Sc6TeO12 (R-3) | PBEsol | theoretical density 4.581 g/cc | average nearest-neighbor distance ⟨dNN⟩ 1.996 Å | unit-cell parameter a 9.219 Å | lattice parameter c 8.707 Å | mean nearest-neighbour (NN) distance of scandium for a coordination number of 7 2.197 Å; vs experiment: a = 9.245, c = 8.734 Å (rhombohedral, 298 K, powder XRD)
HfAl4C4 (R-3m) | r²SCAN | theoretical density 5.27 g/cc | E_hull (compound itself excluded from the hull) 28 meV/atom | E_coh 6.08 eV atom⁻¹
Au5Ge (C2) | r²SCAN | theoretical density 16.6 g/cc
Li5Ag4Sb3 (P31m) | r²SCAN | theoretical density 6.18 g/cc | E_hull (compound itself excluded from the hull) 9 meV/atom | E_coh 2.66 eV atom⁻¹ | D(EF) 0.01 per eV per atom
Ta2O5-HfO2-ZrO2-Al2O3 glass (35.1 mol% ZrO2, 26.6 mol% Ta2O5 and 3.2 mol% Al2O3, balance HfO2) | r2SCAN+rVV10 (remark: a learned potential made the glass) | mass per unit volume 7.58 g/cc
AlNb(PO4)2(SO4) (Cc) | r²SCAN | theoretical density 2.99 g/cc
La3Ru8B6 (Fmmm) | PBEsol | theoretical density 9.19 g/cc | E_hull (compound itself excluded from the hull) 4 meV/atom | D(EF) 0.75 per eV per atom
Zr13Pd11Cu2Pb13 (R3) | r²SCAN | theoretical density 10.00 g/cc | E_hull (compound itself excluded from the hull) 26 meV/atom | E_coh 4.74 eV atom⁻¹ | D(EF) 0.23 per eV per atom
ScV6Sn4 (R-3m) | r²SCAN | theoretical density 7.13 g/cc
YAu3O6 (R-3) | r²SCAN | theoretical density 9.99 g/cc | E_hull (compound itself excluded from the hull) 75 meV/atom | E_coh 4.18 eV atom⁻¹
LiHf3B8 (P6/mmm) | r²SCAN | theoretical density 8.87 g/cc | E_hull (compound itself excluded from the hull) 72 meV/atom | E_coh 6.66 eV atom⁻¹ | D(EF) 0.13 per eV per atom
V2O5 (Fdd2) | r2SCAN+rVV10 | theoretical density 2.70 g/cc | E_hull (compound itself excluded from the hull) 83 meV/atom | E_coh 5.87 eV atom⁻¹; vs experiment: V2O5 (Pmmn): density 3.357 g/cm³; V2O5 (orthorhombic, Pmmn): cohesive energy 3802 kJ/mol (atomization energy at 0 K)
YCo3 (R-3m) | revTPSS | theoretical density 7.89 g/cc | D(EF) 1.25 per eV per atom
LaSm2Co (Pnma) | r²SCAN | theoretical density 7.38 g/cc | D(EF) 0.73 per eV per atom
CaNi4S8 (R-3m) | PBEsol | theoretical density 3.543 g/cc | average nearest-neighbor distance ⟨dNN⟩ 2.291 Å | unit-cell parameter a 6.653 Å | lattice parameter c 19.49 Å | mean nearest-neighbour (NN) distance of sulfur for a coordination number of 3 2.253 Å
CsTa7Ru8Ge2As4Te2 (R-3m) | r2SCAN+rVV10 | theoretical density 10.35 g/cc | E_hull (compound itself excluded from the hull) 110 meV/atom | E_coh 6.21 eV atom⁻¹ | D(EF) 0.69 per eV per atom